Task: estimate the DFT (PBEsol) result for Heusler-type Mn₃Si (-2.4% uniaxial strain along [001]) (remark: doubtful; without LO-TO splitting).
Answer: highest zone-center phonon frequency 372 cm-1

Task: estimate the DFT (PBEsol) result for VSe in P6₃/mmc (-2.4% biaxial strain in the (0001) plane, other dimensions held) (remark: not the ground state; without LO-TO splitting).
Answer: highest zone-center phonon frequency 271 cm-1

Q: What does DFT (PBEsol) give for BaSrHf2O6 in I-42m (remark: without LO-TO splitting)?
A: The highest zone-center phonon frequency is 815 cm-1.

Task: estimate the DFT (PBEsol) result for W₃Mg₂O₈ in P6₃mc (remark: doubtful: the cells may differ in a second way, such as a distortion that only some of them made, so their differences needn't come from the stated change; without LO-TO splitting).
Answer: highest zone-center phonon frequency 839 cm-1

Q: What does r2SCAN meta-GGA give for TiAg₃LiSe₄ in P4̄3m (remark: without LO-TO splitting)?
A: The highest zone-center phonon frequency is 291 cm-1.

Q: What does GFN1-xTB (tight binding) give for Rh₈V in I4/mmm (remark: without LO-TO splitting)?
A: The highest zone-center phonon frequency is 221 cm-1.

Q: What does r2SCAN meta-GGA give for HfMnMgS₄ in Imma (remark: without LO-TO splitting)?
A: The highest zone-center phonon frequency is 377 cm-1.

Task: estimate the DFT-LDA result for Au2Ag3 in C2/m (remark: without LO-TO splitting).
Answer: highest zone-center phonon frequency 181 cm-1

Q: What does HSEsol give for AlGaTc₂GeSi in P4mm (remark: without LO-TO splitting)?
A: The highest zone-center phonon frequency is 435 cm-1.

Q: What does DFT (PBEsol) give for cubic Cu₃N (remark: without LO-TO splitting)?
A: The highest zone-center phonon frequency is 674 cm-1.
When Cu3N (cubic anti-ReO3, Pm-3m) is measured, the highest zone-centre phonon is 629.1 cm⁻¹ (film, FTIR reflectivity and transmissivity).

Q: What does DFT (PBEsol) give for ordered Hg₀.₂Zn₀.₈S in I4̄ (+0.8% biaxial strain in the (001) plane) (remark: without LO-TO splitting)?
A: The highest zone-center phonon frequency is 323 cm-1.

Q: What does r2SCAN meta-GGA give for Zn₄B₆O₁₂S in I4̄3m (remark: without LO-TO splitting)?
A: The highest zone-center phonon frequency is 1078 cm-1.